Formula	Space group	System	lab value	Functional	Result
CuBa2O4	I4/mmm	-	-	r²SCAN	heat of formation -1.9 eV/atom
Rh3La4	I-43d	-	-	r²SCAN	density 7.92 g/cm³; decomposition energy (negative if stable) -6 meV/atom; atomisation energy per atom 5.31 eV/atom; electronic DOS g(EF) 0.75 per eV per atom
B2 MgSc	-	-	-	PET-MAD-S 1.6 (machine-learned potential)	cell volume per atom 23 Å³ per atom
AlCo2Nb	P4/mmm	using the NbRu2Al cell parameters	unstrained AlCo2Nb (Fm-3m): ordered moment = 0.67 μB (for Co)	WC	electronic density of states near the Fermi level (within about 0.2 eV) 0.610 states/eV per atom; average vF 2.714 10⁵ m/s; spin polarization ratio near the Fermi energy 68.62 %; largest local magnetic moment (spin contribution) 1.025 Bohr magnetons